- Mg2TaMoO6 [R3]: r²SCAN+U molar heat capacity at constant volume at 50 K 18 J/(mol K), molar heat capacity at constant volume at 100 K 64 J/(mol K), molar heat capacity at constant volume at 200 K 144 J/(mol K), molar heat capacity at constant volume at 298 K 187 J/(mol K), molar heat capacity at constant volume at 600 K 230 J/(mol K), molar heat capacity at constant volume at 1000 K 242 J/(mol K)
- Ti3IrSe6 [#148]: DFT (r2SCAN) energy above the convex hull 96 meV atom⁻¹, E_coh 4.72 eV per atom, DOS(EF) 0.56 per eV per atom, Sommerfeld constant without mass enhancement 13.3 mJ/(mol K²), crystal density 6.82 g/cc, ΔHf (incl. SOC) -1.080 eV per atom
- (ZnO)0.791(In2O3)0.07(WO3)0.139 glass: r²SCAN+rVV10 (remark: a learned potential made the glass) S_vib(300 K) 2.80 k_B per atom, ZPVE 61.2 meV atom⁻¹
- K2ZnGe2O6 [#20]: DFT (r2SCAN) molar heat capacity at constant volume at 50 K 57 J/(mol K), molar heat capacity at constant volume at 100 K 116 J/(mol K), molar heat capacity at constant volume at 200 K 179 J/(mol K), molar heat capacity at constant volume at 298 K 213 J/(mol K), molar heat capacity at constant volume at 600 K 254 J/(mol K), molar heat capacity at constant volume at 1000 K 266 J/(mol K)
- SrMg11Pt [C2/m]: DFT (r2SCAN) energy above the convex hull 35 meV atom⁻¹, E_coh 2.22 eV per atom, DOS(EF) 0.54 per eV per atom, Sommerfeld constant without mass enhancement 16.5 mJ/(mol K²), crystal density 3.05 g/cc, ΔHf (incl. SOC) -0.187 eV per atom
- ZrZn2 [#194]: DFT (r2SCAN) energy above the convex hull 15 meV atom⁻¹, E_coh 3.24 eV per atom, DOS(EF) 0.26 per eV per atom, Sommerfeld constant without mass enhancement 1.80 mJ/(mol K²), crystal density 7.20 g/cc; vs observed: ZrZn2 (Fd-3m): Sommerfeld coefficient = 45 mJ/(mol K²) (at a low temperature, from the heat capacity, on a single crystal); ZrZn2 (cubic, Fd-3m): density = 7.16 g/cm³
- Fe3Rh4 [#139]: DFT (r2SCAN) energy above the convex hull 101 meV atom⁻¹, E_coh 5.21 eV per atom, DOS(EF) 0.52 per eV per atom, Sommerfeld constant without mass enhancement 8.61 mJ/(mol K²), crystal density 10.19 g/cc
- ZrCu4Al [#216]: DFT (r2SCAN) energy above the convex hull 83 meV atom⁻¹, E_coh 4.35 eV per atom, DOS(EF) 0.51 per eV per atom, Sommerfeld constant without mass enhancement 7.26 mJ/(mol K²), crystal density 7.49 g/cc
- Sc4Fe2Ga5 [#10]: DFT (r2SCAN) energy above the convex hull 162 meV atom⁻¹, E_coh 3.99 eV per atom, DOS(EF) 0.65 per eV per atom, Sommerfeld constant without mass enhancement 16.8 mJ/(mol K²), crystal density 5.50 g/cc
- VCu2Zn [#123]: PET-OMat, harmonic, on a structure that the potential relaxed and DFT didn't upper edge divided by lower edge of the lowest-frequency gap in the phonon spectrum computed with a machine-learning force field (1 without a gap) 1, zero-point energy from a machine-learned potential 31.0 meV atom⁻¹, MLIP vibrational entropy S_vib at 298 K 130.8 J/(mol K)
- Y2MgAu3Al4 [#115]: DFT (r2SCAN) energy above the convex hull 46 meV atom⁻¹, E_coh 4.15 eV per atom, DOS(EF) 0.42 per eV per atom, Sommerfeld constant without mass enhancement 9.9 mJ/(mol K²), crystal density 7.56 g/cc, ΔHf (incl. SOC) -0.719 eV per atom
- Ca2Pt7GaSi3 [#119]: DFT (r2SCAN) energy above the convex hull 63 meV atom⁻¹, E_coh 5.58 eV per atom, DOS(EF) 0.23 per eV per atom, Sommerfeld constant without mass enhancement 7.0 mJ/(mol K²), crystal density 11.91 g/cc, ΔHf (incl. SOC) -0.877 eV per atom
- NbV3Te8 [R-3m]: PBEsol+DMFT Sommerfeld coefficient 61.94 mJ/(mol K²)
- Ca2Y3Te6 [C2/m]: r²SCAN+rVV10 energy above the convex hull 4 meV atom⁻¹, E_coh 4.72 eV per atom, DOS(EF) 0.27 per eV per atom, Sommerfeld constant without mass enhancement 7.2 mJ/(mol K²), crystal density 5.17 g/cc, ΔHf (incl. SOC) -1.757 eV per atom
- BaSrMgSe3 [Pnma]: r²SCAN+rVV10 molar heat capacity at constant volume at 50 K 63.6 J/(mol K), molar heat capacity at constant volume at 100 K 108.6 J/(mol K), molar heat capacity at constant volume at 200 K 135.6 J/(mol K), molar heat capacity at constant volume at 298 K 142.8 J/(mol K), molar heat capacity at constant volume at 600 K 148.2 J/(mol K), molar heat capacity at constant volume at 1000 K 148.8 J/(mol K)
- amorphous Ni70B30: DFT (r2SCAN) (remark: a learned potential made the glass) Fermi-level density of states 0.55 per eV per atom, bare electronic specific heat coefficient 1.6 ×10⁻⁴ k_B/K per atom